First-principles data

Task: estimate the rev-vdW-DF2 result for tetragonal CoF2 (P42/mnm).
Answer: compression modulus 110 GPa
Experimentally, it has a bulk modulus of 108.7 GPa.

Q: What does DFT-PBEsol give for Mn2CoSi (F-43m) (remark: doubtful: the cell is unstable against strain in DFT)?
A: The compression modulus is 246 GPa.